Calculated properties

crystal	symmetry	case	method	result	observed
Ta2O5 (tantala)	Cmmm, No. 65	chromium dopant on a tantalum site (Cr_Ta), 1 in 8	r2SCAN	a 3.818 angstrom; length of lattice vector b 12.78 angstrom; lattice constant c 3.885 angstrom; average bond length at the dopant site (6 nearest neighbors) 1.882 angstrom; atomic volume change ΔΩ/Ω_0 -1.767 %	-
Sn4As3	R-3m, No. 166	-	BLYP	a 4.257 angstrom; lattice constant c 39.115 angstrom	a = 4.087, c = 36.045 Å (X-ray diffraction)
SiBi4Se7	P-3m1, No. 164	-	r2SCAN+rVV10	a 4.091 angstrom; lattice constant c 22.77 angstrom; calculated density 7.128 g/cc; mean nearest-neighbor separation 2.847 angstrom; d_min(Si–first shell) 2.783 angstrom; maximum distance from Si to its first-shell neighbors 2.783 angstrom	-
Nb4WC2N3	P-6m2, No. 187	-	r2SCAN	a 2.966 angstrom; lattice constant c 14.39 angstrom	-